1. Hf₂CuSb₃ (P-4m2): r2SCAN+rVV10 volume 21.4 Å³/atom [measured: volume 22.03 Å³/atom (diffraction)]
2. Pb₂BiF₇ (Imm2): GGA-PBEsol volume 15.3 Å³/atom